Simulation summary

Crystal, Symmetry, Case, experiment, Theory, Remark, Result
PdSr2H6, "I4/mmm, #139", -, -, DFT-r2SCAN, -, elastic constant (C11) 121 GPa; elastic constant (C12) 35.9 GPa; elastic constant (C13) 32.0 GPa; elastic constant (C33) 90.8 GPa; elastic constant (C44) 43.7 GPa; elastic constant (C66) 33.8 GPa
PaNaCsCl6, "P-31c, #163", -, -, DFT-HSE06, -, calculated least direct gap 3.48 eV
CuCaBa3Si6O17, "Ama2, #40", -, -, r2SCAN shifted to the HSE06 gap, -, refractive index at long wavelengths 1.61; electronic permittivity 2.59; refractive index at 589 nm 1.62; birefringence at long wavelengths 0.015; birefringence at 589 nm 0.018; Abbe number 68
CuPd5As, "P4/mmm, #123", -, -, DFT-r2SCAN, -, elastic constant (C11) 223 GPa; elastic constant (C12) 132 GPa; elastic constant (C13) 142 GPa; elastic constant (C33) 213 GPa; elastic constant (C44) 65.3 GPa; elastic constant (C66) 65.5 GPa
Na4Al3Si3O12Cl, P-43n, at 600 K, -, DFT-r2SCAN, -, frequency below which heat is carried in 100 nm grains (50%) 56 cm-1; frequency below which heat is carried in 100 nm grains (90%) 321 cm-1
Cu2P7, C2/m, -, -, DFT-r2SCAN, -, highest phonon frequency 505 cm-1; mean phonon frequency 281 cm-1; Debye temperature of the mean phonon frequency 539 K; widest phonon gap 7 cm-1; zero point energy 52.2 meV/atom; isochoric specific heat at 298 K 0.549 J/(g K)
MnAl3, P42/mnm, -, -, DFT-r2SCAN, -, resistivity times mean free path along worst axis 140 ×10⁻¹⁶ Ω m²
Ac2NOBr, "P3m1, #156", -, -, DFT-PBEsol, -, highest zone-centre vibration of the computed cell 497.8 cm⁻¹
Pd3Co (110) surface, "P4/mmm, #123", 7.6 Å thick film, -, HSE12s, -, density of states within about 0.2 eV of the Fermi level 0.295 states/eV per atom; spin polarisation near the Fermi level -20.84 %; largest spin moment on one atom 2.671 μB
MgAg2SiS4, "I-4, #82", -, -, r2SCAN shifted to the HSE06 gap, -, refractive index at 589 nm (across c) 2.39; refractive index at 589 nm (along c) 2.32
Bi12FeO20, I222, -, -, r2SCAN+U, -, gap slope with pressure -33.4 meV/GPa; calculated gap slope with log volume 2.02 eV; calculated least direct gap slope with log volume 2.36 eV; log moment slope with log volume 0.03; hydrostatic bulk modulus 60.4 GPa
zincblende BN, -, -, band gap 6.36 eV (cubic), DFT-HSE06, -, calculated band gap 5.8 eV
GdNiSi2, Cmcm, Ni 2p3/2 core level, -, DFT-HSE06, -, binding energy from the Fermi level 851.15 eV
NpAg2Na2Te4, "C2/m, #12", -, -, r2SCAN+rVV10, -, mean Bader basin volume (Na) 10.6 Å³; mean Bader basin volume (Ag) 21.6 Å³; mean Bader basin volume (Np) 21.9 Å³; mean Bader basin volume (Te) 42.5 Å³
Ru2TiTe, "Fm-3m, #225", -, -, DFT-r2SCAN, -, volume 16 Å³ per atom
RbKAgAs, P21/m, -, -, r2SCAN+rVV10 shifted to the HSE06 gap, -, calculated onset above band gap 0.33 eV; onset of direct absorption at 10 per μm 2.34 eV; direct absorption at 589 nm 0.45 per μm; efficiency of an ideal solar cell 0.5 μm thick by direct absorption 18.3 %
Co2RuZnC, P4/mmm, -, -, DFT-r2SCAN, -, log moment slope with log volume 1.81; hydrostatic bulk modulus 213 GPa
awaruite (Ni3Fe), -, dilute Ba dopant, -, DFT-r2SCAN, it replaces Fe, heat of solution at saturation 4.53 eV; change of volume 17.8 Å³ per solute atom
NbPd2Au2, C2/m, -, -, DFT-r2SCAN, -, field gradient Vzz (Nb) -4.02 ×10²¹ V/m²; field gradient's asymmetry (Nb) 0.73; quadrupole coupling size (Nb) 31.1 MHz; highest NQR line (Nb) 4.95 MHz; field gradient Vzz (Pd) -4.26 ×10²¹ V/m²; field gradient's asymmetry (Pd) 0.30
Al2RhLa6, "P-62m, #189", -, -, DFT-r2SCAN, -, shear modulus 17.1 GPa; Young's modulus 44.3 GPa; Poisson ratio 0.29; density 6.06 g/cm³; hydrostatic bulk modulus 35.6 GPa; universal anisotropy index 0.19
TiLaO2N, "I2_12_12_1, #24", electron transport, -, HSE06+SOC, -, Seebeck coefficient at 900 K (doping 1e+18 per cm³) -711 μV/K; Seebeck coefficient at 900 K (doping 1e+19 per cm³) -513 μV/K; Seebeck coefficient at 900 K (doping 1e+20 per cm³) -321 μV/K; Seebeck coefficient at 900 K (doping 1e+21 per cm³) -157 μV/K
spinel Sc2MgTe4, -, calculated at 300 K, -, r2SCAN+rVV10, -, median free path (heat carriers) 83 nm; median speed (heat carriers) 1.7 km/s; median lifetime (heat carriers) 38 ps
Al8Cu2Ni3Rh3, "P4/mmm, #123", -, -, PET-OMat-S (machine-learned potential), -, energy of formation -0.7 eV per atom
Cd2Ge2AsP3, C2, -, -, DFT-r2SCAN, -, bulk modulus 71 GPa
Y5Sn3, I4/mcm, -, -, DFT-r2SCAN, -, "sizes of spin moments (with spin-orbit coupling, Y) 0.36 μB; net spin moment (with spin-orbit coupling) 3.69 μB per formula unit"
C4H6FO6Tb, "C2/m, #12", -, "volume 10.01 Å³/atom (293 K, diffraction)", r2SCAN+rVV10, -, volume 9 Å³ per atom
Np3CeRb4S8, "R-3m, #166", -, -, r2SCAN+rVV10, -, nearest neighbours (Np–S) 2.84 Å; nearest neighbours (Ce–S) 2.87 Å; nearest neighbours (Rb–S) 3.32 Å
AgMgYCa, "P4mm, #99", -, -, DFT-r2SCAN, -, energy of formation -0.2 eV per atom
BaSrMn2O5, P4/mmm, "neutral Sr interstitial, 36-atom cell", -, DFT-HSE06, not the ground state, density of states within about 0.4 eV of the Fermi level 0.066 states/eV per atom; spin polarisation near the Fermi level 100 %; net spin moment of the cell 34 μB; largest spin moment on one atom 3.685 μB
amorphous SiO2, -, "Mo on Si's site, mean over sites", -, DFT-HSE06, this method missed its lab check; a learned potential made the glass; HSE06 spreads holes too much in silica, vertical level above valence band (charge +2 to +1) 2.81 eV; vertical level below conduction band (charge +2 to +1) 4.68 eV; vertical level above valence band (charge +1 to +2) -0.02 eV; vertical level below conduction band (charge +1 to +2) 7.51 eV; vertical level above valence band (charge +1 to 0) 4.61 eV; vertical level below conduction band (charge +1 to 0) 2.88 eV
C10H16N4O2, "P-1, #2", -, -, r2SCAN+rVV10, -, energy above hull 167 meV/atom; cohesive energy 4.57 eV/atom; density 1.46 g/cm³
Ga2SrO4, "P2_1/c, #14", "manganese incorporated on the gallium sublattice, Wyckoff position 4e at (0.22, 0.56, 0.37)", -, r2SCAN with HSE06 band edges, further charges may be stable, transition level above valence band (+2/+1) 1.63 eV; transition level below conduction band (+2/+1) 3.30 eV; transition level above valence band (+1/0) 2.55 eV; transition level below conduction band (+1/0) 2.38 eV; transition level above valence band (0/-1) 3.70 eV; transition level below conduction band (0/-1) 1.24 eV